According to r2SCAN, BaPt3P (P4/nmm) has an unscreened Drude plasma energy of 3.55 eV, a smallest principal value of unscreened ħω_p of 3.48 eV, a first (lowest) plasmon energy of 12.99 eV, a solar absorptance of an opaque sample of 48 %, a light transmittance τv of a 10 nm layer of 25 % and a width of the hyperbolic region of 0.00 eV.

According to r²SCAN+U, thortveitite-type Mn2As2O7 has a Curie–Weiss temperature of -26 K. Experiment gives it a Curie-Weiss temperature of -28 K (by magnetic susceptibility).

At the r2SCAN level, KNa4GaO4 (Pbca) shows an electron effective mass along the c axis of 0.39 m0, an electron mass parallel to the a-axis of 0.39 m0 and a me*[010] of 0.41 m0.

At the r²SCAN+rVV10 level, Rb2Mn3S4 (Ibam) shows a hydrostatic pressure coefficient of the energy gap of -58.4 meV/GPa, a calculated slope of Eg versus the natural logarithm of volume of 1.88 eV, a calculated V(∂Eg^dir/∂V) of 2.15 eV, a relative change in magnetic moment per unit volumetric strain, (dM/M)/(dV/V) of 0.21 and a bulk modulus of 32.2 GPa.

According to r2SCAN, GeS (Fddd) has a volume of 21.5 Å^3/atom. Measurements on GeS (Pnma) find a volume of 20.48 Å³/atom (diffraction).

According to BSE on r²SCAN, Ho2O2(SO4) (C2/c) has an O K-edge XLD of 3.32 Mb and a redshift of the first oxygen K-edge peak from the conduction band onset by the Bethe-Salpeter equation of 1.9 eV.

According to DD-RSH-CAM, the V_O defect in Ba2Mg(BO3)2 (R-3m) has an ε(2+/1+) − Ev of 4.03 eV, an Ec − ε(2+/1+) of 4.44 eV, an ε(1+/0) − Ev of 4.64 eV, an Ec − ε(1+/0) of 3.82 eV, an ε(0/1−) − Ev of 6.55 eV and an Ec − ε(0/1−) of 1.92 eV.

According to MN12-SX, TiIrCoAl (F-43m) has a density of states within about 0.2 eV of the Fermi energy of 0.190 states/eV per atom, a spin polarization P close to the Fermi level of 100 % and a maximum local spin moment of 1.594 Bohr magnetons.

At the r2SCAN level, Rb2PbU3O12 (R-3m) shows a conduction-band effective mass of 5.90 m0.

At the r2SCAN level, CsClO3 (R3m) shows a maximum phonon frequency of 1016 1/cm, a highest zone-center longitudinal optical phonon frequency of 1016 1/cm, a phonon band centre of 349 1/cm, a first-moment Debye temperature of 670 K, a largest gap in the phonon spectrum of 333 1/cm and an energy of zero-point lattice vibrations of 65.0 meV atom⁻¹.

According to PET-OMAD-S (machine-learned potential), zincblende ZnO (uniaxially strained by -1.2% along [001]) has a lowest ω_opt(Γ) (< 0 if imaginary) of 376.6 1/cm.

At the r2SCAN level, VCr3Mn4 (Pmmm) shows a mean atomic spin moment of vanadium including its induced spin density of 2.43 Bohr magnetons.

According to r²SCAN+rVV10, C22H28CoN2O10 (P-1) has a net magnetization of 0.05 μ_B/atom.

According to r²SCAN+U, Na2FeO4 (Cmcm) has a hole effective mass along the a axis of 2.8 m0, a b-axis hole effective mass of 5.5 m0 and a hole effective mass along the c axis of 14 m0.

According to EAM (force field), Zr4PdAu (I422) has a volume of 21.9 Å^3/atom.

According to HSE06 + spin-orbit coupling, CuInSiTe4 (I-4) has a thermopower of the undoped material at 900 K assuming DOS-proportional scattering of 324 μV K⁻¹.

At the r2SCAN level, CoCuAs (P4/nmm) shows an As 4p PDOS per atom integrated over occupied states of 3.9 and a band center ε_4p − EF of occupied As states of -4.82 eV.

According to r2SCAN, CeAg8Se6 (R-3) has an Ag 4d PDOS per atom integrated over occupied states of 9.8, a VBM-referenced center of mass of the occupied Ag 4d partial DOS of -3.88 eV, a Ce 5d PDOS per atom integrated over occupied states of 2.2, a Ce 4f PDOS per atom integrated over occupied states of 1.1, a VBM-referenced center of mass of the occupied Ce 4f partial DOS of -0.60 eV and a Se 4p PDOS per atom integrated over occupied states of 4.7.

According to PBEsol, Hf2PdSi2 (C2/m) (on the lattice of Hf2CoSi2) has a density of states within about 0.2 eV of the Fermi energy of 0.405 states/eV per atom.

At the r²SCAN+rVV10 level, C16H14BaO8 (C2/c) shows a mean Bader charge on barium atoms of 1.71 e, a mean Bader charge on hydrogen atoms of 0.24 e, a mean Bader charge on carbon atoms of 0.31 e and a mean Bader charge on oxygen atoms of -1.26 e.

According to r2SCAN, Ge5F12 (P21/c) has a distance to the convex hull of 0.0 meV atom⁻¹, a crystal binding energy relative to isolated atoms of 4.08 eV per atom and a density ρ of 3.83 g/cm³.

According to r²SCAN+rVV10, Cu2CdSiS4 (I-42m) has a net magnetization of 0.00 μ_B/atom.

According to PBEsol, Sc3CoIrSn (I4/mmm) has an alloy formation enthalpy from the P4/mmm parent compounds Sc3Ir2Sn and Sc3Co2Sn of -8.093 meV atom⁻¹, a Poisson's ratio (Voigt–Reuss–Hill average) of 0.307, a longitudinal wave speed cL in a polycrystal of 4.564 km s⁻¹, a transverse elastic wave velocity in the polycrystal of 2.407 km s⁻¹ and a Debye temperature from elastic constants of 306.9 K.

At the r2SCAN level, PtGeTe (P213) (300 K) shows a cubic-to-harmonic force ratio in percent at classical thermal displacements of 14, a four-phonon scattering as a percentage of all scattering of heat-carrying phonons of 3 and a Wigner coherence term as a percentage of total κL of 0.00.

At the r²SCAN+U level, NdFeO3 perovskite shows a volume of 11.9 Å^3/atom. As measured, it has a volume of 11.82 Å³/atom (293 K, diffraction).

At the r²SCAN+rVV10 level, CH3NH3C4H5O6 (P1) shows a distance to the convex hull of 142 meV atom⁻¹, a crystal binding energy relative to isolated atoms of 4.44 eV per atom and a density ρ of 1.59 g/cm³.

According to r²SCAN+rVV10, MgSn4Te5 (R-3m) has a Sn 5s PDOS per atom integrated over occupied states of 1.9, a band center ε_5s − EF of occupied Sn states of -6.80 eV, a Sn 5p PDOS per atom integrated over occupied states of 1.9, a Te 5s PDOS per atom integrated over occupied states of 1.8, a band center ε_5s − EF of occupied Te states of -11.97 eV and a Te 5p PDOS per atom integrated over occupied states of 4.5.

According to r2SCAN, NaYAs2O7 (C2) has a volume of 14.4 Å^3/atom.

At the PBEsol level, the Mg3Ir2Cu(100) surface (Cmmm) (film 8.6 angstroms in thickness) shows a specific surface energy of 1.55 J m-2.

According to r²SCAN+rVV10, Cu2MnAlTe4 (I-42m) has a net magnetization of 0.50 μ_B/atom.

According to r²SCAN+rVV10 with HSE06 band edges, interstitial Ge in chalcopyrite CdGeAs2 (I-42d) (in the growth that favours it most) (remark: further charges may be stable) has a formation energy (charge +3, Fermi level at VBM) of 2.80 eV, a formation energy (charge +2, Fermi level at VBM) of 2.02 eV, a formation energy (charge +1, Fermi level at VBM) of 2.52 eV and a formation energy (charge 0, Fermi level at VBM) of 3.04 eV.

At the r²SCAN+rVV10 and r²SCAN level, ZnIn2TeSe3 (P1) shows a largest longitudinal piezoelectric stress constant of 0.29 C m⁻², a maximum d33 over all directions of 5.0 pC/N, a maximum shear piezoelectric coefficient d of 8.9 pC/N, a hydrostatic d coefficient magnitude of 0.6 pC/N, a maximum longitudinal piezoelectric voltage coefficient g33* of 51.4 mV m/N and a (k_t²)_max of 1.1 %.